{"formula": "CsBrF2", "sg": "R-3m", "xc": "DFT-r2SCAN", "distance to the convex hull [meV/atom]": 10, "cohesion energy [eV per atom]": 2.83, "density ρ [g cm⁻³]": 3.36}
{"formula": "SrCu2Sn", "sg": "R-3m", "xc": "DFT-r2SCAN", "ρλ product along the least favorable axis [×10⁻¹⁶ Ω m²]": 38.7}
{"formula": "MnFe4B2P", "sg": "I4/mcm, tetragonal", "xc": "r2SCAN + spin-orbit coupling", "magnetocrystalline anisotropy constant [MJ/m³]": -0.48, "MCA energy [meV per magnetic atom]": -0.047, "μ₀M_spin [T]": 1.68, "measured": "MnFe4B2P (alloy, tetragonal Cr5B3 type, I4/mcm): saturation moment per atom 0.9387 μB (5 K, SQUID magnetometry)"}
{"formula": "cubic perovskite lanthanum aluminum oxide", "xc": "SevenNet-l3i5 (machine-learned potential)", "formation enthalpy [eV per atom]": -3.31, "measured": "La2Al2O6 (R-3c): formation enthalpy -3588 kJ/mol (298 K)"}
{"formula": "CdBeS2", "sg": "Pna21, orthorhombic", "case": "S_i", "xc": "DFT-HSE06", "trap level E_t − E_v (+2/+1) [eV]": 0.57, "trap depth E_c − E_t (+2/+1) [eV]": 3.02, "trap level E_t − E_v (+1/0) [eV]": 0.64, "donor ionization energy (+1/0) [eV]": 2.96, "trap level E_t − E_v (0/-2) [eV]": 3.25, "trap depth E_c − E_t (0/-2) [eV]": 0.35}
{"formula": "δ-FeAl3Si2", "sg": "Pbcn, orthorhombic", "xc": "DFT-PBEsol", "modulus of elasticity in shear [GPa]": 85, "Young's modulus [GPa]": 207}
{"formula": "CO2 (carbon dioxide)", "sg": "P42/mnm, tetragonal", "case": "at 2 GPa", "xc": "DSH", "calculated bandgap energy [eV]": 11.77}
{"formula": "KSb", "sg": "P21/c", "xc": "r2SCAN + spin-orbit coupling", "r2SCAN gap with SOC [eV]": 0.93, "measured": "band gap 0.9 eV"}